Cu7Ag (Pmmm), (011) surface, ending in Cu over Cu and Cu
functional: r2SCAN
work function: 4.47 eV

gallium nitride, Pdᵢ migration, wurtzite, neutral charge state
functional: HSE06
remark: this method missed its lab check
migration barrier (within the (0 0 1) plane): 0.61 eV

tetragonal CaPd₃P (P4/nmm)
functional: r2SCAN
interband ε2 (3 eV): 11
interband ε2 (5 eV): 4.7

tetragonal Ca₂MnPd₄As₃ (P4̄m2)
functional: r2SCAN
states at the Fermi level per eV per atom of its element (Ca 3d): 0.32
states at the Fermi level per eV per atom of its element (Mn 3d): 0.24
states at the Fermi level per eV per atom of its element (Pd 4d): 0.40
states at the Fermi level per eV per atom of its element (As 4s): 0.040
states at the Fermi level per eV per atom of its element (As 4p): 0.57

orthorhombic Er₃Ru₄Si₁₂ (Cmce)
functional: r2SCAN
formation energy: -0.66 eV per atom

tetragonal Ti₈CuNi₂Pt (I4/mmm)
functional: BEEF-vdW
formation energy: -0.35 eV per atom

tetragonal Tl₄RhSbCl₁₂ (P4/mmm)
functional: r2SCAN+rVV10
nearest neighbours (Rh–Cl): 2.34 Å
nearest neighbours (Sb–Cl): 2.38 Å
nearest neighbours (Tl–Cl): 3.25 Å

rhombohedral BiCuP₂Se₆ (R3̄)
functional: r2SCAN+rVV10
calculated least direct gap: 1.33 eV
calculated band gap with spin-orbit coupling: 1.02 eV
lab value: BiCuP2Se6 (P-31c): band gap 1.2 eV (powder, 295 K, diffuse reflectance)

NiGeSb (R-3m)
functional: PBEsol+DMFT
largest lasting moment of a d shell in the paramagnet: 0.000 μB
largest instantaneous moment of a d shell: 0.970 μB
mass enhancement of the quasiparticles: 1.071

AgCu2 (Fd-3m), neutral Cu vacancy, 24-atom cell, Ag-rich
functional: BEEF-vdW
formation energy: 0.83 eV

trigonal CaSn(SO₄)₂ (P3̄m1)
functional: r2SCAN
bulk over shear modulus: 3.70
longitudinal sound speed: 5.20 km/s
transverse sound speed: 2.32 km/s
mean sound speed: 2.62 km/s
Debye temperature: 317 K
minimum lattice thermal conductivity: 0.91 W/(m K)

rhodochrosite (manganese carbonate)
functional: r2SCAN+U
Neel temperature: 27 K
mean field temperature: 37 K
Curie Weiss temperature: -49 K
magnon bandwidth: 4.4 meV
fastest magnon speed: 1.7 km/s
slowest magnon speed: 1.3 km/s
lab value: Néel temperature 32 K (rhodochrosite), Curie-Weiss temperature -64.5 K

NaClF (I4/mmm), +0.8% biaxial strain in the (110) plane
functional: PBEsol
hole mass (harmonic mean over directions): 1.738 m_e
energy relative to the unstrained cell: 0.195 meV/atom
mean in-plane stress, positive in tension: 0.441 GPa

Cu3Sn(PO4)4 (Pm), (010) surface, ending in 2 O over Cu2P2O4, from the bulk band edges
functional: HSE06
surface electron affinity: 7.36 eV

BaSr2O3 (P-3m1)
functional: r2SCAN+rVV10
calculated band gap: 3.11 eV

rhombohedral Sr₂RuGa (R3m), at 4.5 GPa
functional: PBEsol
lowest optical phonon at the zone centre (negative if imaginary): 87.83 cm⁻¹